According to r2SCAN + SOC, p-type transport in magnesium cadmium telluride MgCdTe₂ [Cm, no. 8] has an absolute Seebeck coefficient S(T = 900 K) at doping level N = 1e+18 cm⁻³ of 664 μV K⁻¹, an absolute Seebeck coefficient S(T = 900 K) at doping level N = 1e+19 cm⁻³ of 466 μV K⁻¹, an absolute Seebeck coefficient S(T = 900 K) at doping level N = 1e+20 cm⁻³ of 273 μV K⁻¹ and an absolute Seebeck coefficient S(T = 900 K) at doping level N = 1e+21 cm⁻³ of 108 μV K⁻¹.
At the hybrid DFT (HSE06) level, Tc₂As₃P₅ [P1, no. 1] shows a calculated E_g^dir of 1.017 eV and a directional harmonic mean hole mass ⟨1/m_h*⟩⁻¹ of 0.553 m_0.
According to DFT (r2SCAN), intermetallic RhPt₂Al₃ [P4/mmm, no. 123] has a 450 nm reflectance of 42 %, a 550 nm reflectance of 41 %, a 633 nm reflectance of 53 % and a 650 nm reflectance of 55 %.
According to r2SCAN+U, the lithium neptunium oxide Li₄NpO₅ [I4/m, no. 87] has a first-neighbor distance r(Np–O) of 2.00 angstrom and a first-neighbor distance r(Li–O) of 2.02 angstrom.
At the DFT (r2SCAN) level, the barium lanthanum platinum oxide BaLa₂PtO₅ [P4/mbm, no. 127] shows a high-frequency dielectric constant of 5.27, a lattice contribution to the static dielectric constant of 24.3, a refractive index of 2.30, a birefringence of 0.075, an optical reflectivity at photon energies below E_g of 0.155 and an optical polarizability of 19.9 Å³ per formula unit.
According to r2SCAN+rVV10, an Ag(111) (Fm-3m)/NiSi(111) (Pnma) stack has a work of separation W_sep of 2.40 J/m², a shortest interatomic distance across the interface of 2.45 angstrom and a junction contact potential of 0.0903 eV.
According to r2SCAN+D4, the barium indium oxide BaIn₂O₄ [P2₁/c, no. 14] has a mean atomic volume of 14.7 A^3/atom. Measurements on it find a volume of 14.68 Å³/atom (diffraction).
At the DFT (PBEsol) level, TaTi3Co12 [Immm] (at 3 GPa) shows a mean atomic volume of 11.3 A^3/atom.